{"formula": "ilmenite-type LiTaO₃", "xc": "HSE06", "calculated direct band gap [eV]": 6.14, "expt.": "LiTaO3 (R3c): smallest direct gap 4.9 eV (298 K)"}
{"formula": "TmAgF₄", "sg": "P2₁/m", "xc": "HSE06", "remark": "4f levels left out", "calculated direct band gap [eV]": 4.55}
{"formula": "KMnO₄", "sg": "Pnma", "xc": "r2SCAN", "calculated direct band gap [eV]": 2.28}
{"formula": "Ba₂O(O₂)", "sg": "P4mm", "xc": "HSE06", "calculated direct band gap [eV]": 3.60}
{"formula": "BeSiN₂", "sg": "Pmc2₁", "xc": "HSE06", "calculated direct band gap [eV]": 6.98}
{"formula": "CdSb₂O₆", "sg": "P3̄1m", "xc": "r2SCAN", "calculated direct band gap [eV]": 2.76}
{"formula": "ScUO4", "sg": "P2/c", "xc": "HSE06", "calculated direct band gap [eV]": 3.48}
{"formula": "Ba₂Mg₃MnSb₄", "sg": "P3m1", "xc": "HSE06", "calculated direct band gap [eV]": 1.37, "calculated band gap with SOC [eV]": 1.12}
{"formula": "La2FeMoO6", "sg": "P21/c", "xc": "r2SCAN", "calculated direct band gap [eV]": 0.20, "expt.": "LaFe0.5Mo0.5O3 (alloy, orthorhombic perovskite, Pbnm, Pnma): optical gap 2.03 eV (ceramic, 298 K, direct allowed transition, diffuse reflectance)"}
{"formula": "CsBa₂Br₅", "sg": "P2₁/c", "xc": "HSEsol", "calculated direct band gap [eV]": 5.60, "mass density [g/cc]": 4.57, "energy above the lowest-energy combination of other phases [meV/atom]": -12, "expt.": "CsBa2Br5 (P21/c): density 4.48 g/cm³ (single crystal, Eu-doped)"}
{"formula": "Cs2SnI2Br4", "sg": "I4/mmm", "xc": "HSE06", "calculated direct band gap [eV]": 1.55, "expt.": "Cs2SnI2Br4 (alloy, Fm-3m): band gap 1.63 eV (film, from diffuse reflectance spectra)"}
{"formula": "InGaSe2", "sg": "R3m", "xc": "HSE06", "calculated direct band gap [eV]": 1.40}
{"formula": "RaSrI₄", "sg": "P2₁", "xc": "HSEsol", "calculated direct band gap [eV]": 4.68, "mass density [g/cc]": 5.05}
{"formula": "BaZn(BF₄)F₃", "sg": "P2₁/m", "xc": "HSE06", "calculated direct band gap [eV]": 8.00}
{"formula": "CaZn₂P₂", "sg": "P3̄m1", "xc": "HSE06+D3", "calculated direct band gap [eV]": 2.00, "mass density [g/cc]": 4.23, "energy above the lowest-energy combination of other phases [meV/atom]": -111}
{"formula": "Ca2Sn2Si3O12", "sg": "I41/acd", "xc": "r²SCANh", "calculated direct band gap [eV]": 5.13, "calculated band gap with SOC [eV]": 5.13, "mass density [g/cc]": 4.39, "energy above the lowest-energy combination of other phases [meV/atom]": 45}